First-principles data

Y(SeO3)F in P2_1/m, No. 11, Zr on the Y site (Zr_{Y}), in the growth that favours it most
functional: r2SCAN with HSE06 band edges
formation energy (EF = Eg/2): 1.18 eV

Ca2Pd in I4/mcm, No. 140
functional: r2SCAN
cell volume per atom: 27.4 Å³/atom

InGa3Al2As6 in Pmm2, on the lattice of InGa3Al2P6
functional: HSE06
calculated minimum direct band gap: 1.674 eV

La2RhSi2 in C2/m, No. 12
functional: r2SCAN
cell volume per atom: 23.4 Å³/atom

Al4VO7 in Cmcm, No. 63
functional: r2SCAN+U
elastic tensor component C44: 52.9 GPa
elastic tensor component C55: 69.9 GPa
elastic tensor component C66: 49.2 GPa

dineodymium tritelluride in Pnma, No. 62
functional: PBEsol
a-axis lattice constant: 12.198 Å
b-axis lattice constant: 4.367 Å
lattice parameter c: 11.752 Å
lab value: a = 12.186, b = 4.387, c = 11.869 Å (153 K, diffraction, on the paper's own axes)

YScO3 in P63cm, Sc on Y's site, site 4b at 1/3 2/3 0.04, in the growth that favours it most
functional: r2SCAN with HSE06 band edges
E_form at the VBM (q = 0): 0.53 eV

Lu2MnTiO6 in P21/c
functional: r2SCAN+U
cell volume per atom: 11.4 Å³/atom

Na6PoO5 in I4mm, No. 107
functional: HSE06
calculated Eg^dir: 3.23 eV
calculated band gap with SOC: 2.62 eV
calculated minimum direct band gap with spin-orbit coupling: 2.67 eV

La5Bi2Sb2 in Cmce, No. 64
functional: r2SCAN+rVV10
per-atom electron population of the occupied La(5d) states: 2.1
centre of gravity of the occupied La 5d states with respect to the Fermi energy: -2.10 eV
per-atom electron population of the occupied La(4f) states: 0.1
centre of gravity of the occupied La 4f states with respect to the Fermi energy: -1.73 eV
per-atom electron population of the occupied Bi(6s) states: 1.6
centre of gravity of the occupied Bi 6s states with respect to the Fermi energy: -10.83 eV

Ti2PdAl8 in P4/mmm, No. 123
functional: r2SCAN
electric field gradient (EFG) Vzz at titanium nuclei: -0.67 ×10²¹ V/m²
Ti-site field-gradient asymmetry parameter: 0.00
unsigned quadrupole coupling constant (QCC) of Ti: 4.02 MHz
Ti NQR frequency ν_NQR (highest line): 0.860 MHz
electric field gradient (EFG) Vzz at palladium nuclei: 4.46 ×10²¹ V/m²
Pd-site field-gradient asymmetry parameter: 0.00

Li18CaMg2Hf6Zr6N24 in P-3m1, No. 164
functional: r2SCAN
cell volume per atom: 10.4 Å³/atom

CaAgIn3 in P21/m
functional: r2SCAN
N_3d(EF) of Ca in states/(eV·Ca atom): 0.33
N_4d(EF) of Ag in states/(eV·Ag atom): 0.042
N_5s(EF) of In in states/(eV·In atom): 0.067
N_5p(EF) of In in states/(eV·In atom): 0.31

ZrNb3Fe in R3m
functional: r2SCAN
ρ: 8.338 g/cc
⟨dNN⟩: 2.697 Å
a-axis lattice constant: 4.611 Å
lattice parameter c: 13.81 Å
average distance from the Fe site to its 8 nearest neighbors: 2.763 Å

caesium tetrabromozincate in P2_1/m, No. 11
functional: r2SCAN with spin–orbit coupling
spin-orbit-induced spin splitting in the valence band: 0.00 meV
coefficient α of the SOC-induced valence-band spin splitting: 0.00 eV Å
spin splitting of the conduction band: 0.00 meV
spin-splitting coefficient α for conduction electrons: 0.00 eV Å

CaAu2In in P4/mmm, No. 123
functional: vdW-DF-cx
remark: without LO-TO splitting
highest optical phonon frequency at Γ: 204 cm-1